formula; space group; case; method; result; measured
wurtzite zinc oxide; -; +2.25% uniaxial strain along [0001]; DFT (PBEsol); calculated lowest direct band-gap energy E_dir 0.667 eV; unstrained ZnO (P63mc): band gap 3.4 eV
hexagonal NbZrN2; P-6m2; -; WC; calculated VBM–CBM gap 0.00 eV; -
orthorhombic CuZn3AlTe5; C2221; -; r2SCAN meta-GGA; "volumetric mass density 5.47 g/cm^3; cohesive energy (E_coh) 2.83 eV/atom"; -
zinc-blende InP; F-43m; +0.75% uniaxial strain along [001]; Vashishta (force field); "elastic strain energy 0.272 meV per atom; uniaxial stress (+ tensile, − compressive) 0.464 GPa"; -
NaCuTe; P-6m2; -; a learned potential, quasi-harmonic to first order, on a structure that the potential relaxed and DFT didn't; "orientationally averaged coefficient of linear thermal expansion α at 300 K from a machine-learned interatomic potential 22.3 ×10⁻⁶ K⁻¹; MLIP-predicted mode-averaged Gruneisen parameter at T = 300 K 1.28; thermal pressure coefficient at 300 K from a machine-learning potential 2.09 MPa/K; αa(300 K) from a machine-learned interatomic potential 9.7 ×10⁻⁶ K⁻¹; linear thermal expansivity parallel to b at T = 300 K (machine-learned force field) 9.7 ×10⁻⁶ K⁻¹; axial thermal expansivity (1/c)(dc/dT) at 300 K from an ML potential 47.3 ×10⁻⁶ K⁻¹"; -
rhombohedral Na2TiTeO6; R-3; -; r2SCAN meta-GGA; V/N 11.0 Å³ per atom; -
orthorhombic BeSiO3; Cmce; -; G0W0 with the Bethe-Salpeter equation (from r2SCAN); "calculated optical energy gap from BSE on top of G0W0 8.43 eV; lowest zero-momentum exciton energy EX (G0W0/BSE) 8.43 eV; calculated exciton binding energy Eb accounted for in the optical band gap 0.90 eV"; -
NH4Ga(HPO3)2; P63; -; HSE06 hybrid DFT; calculated Eg^dir 6.59 eV; -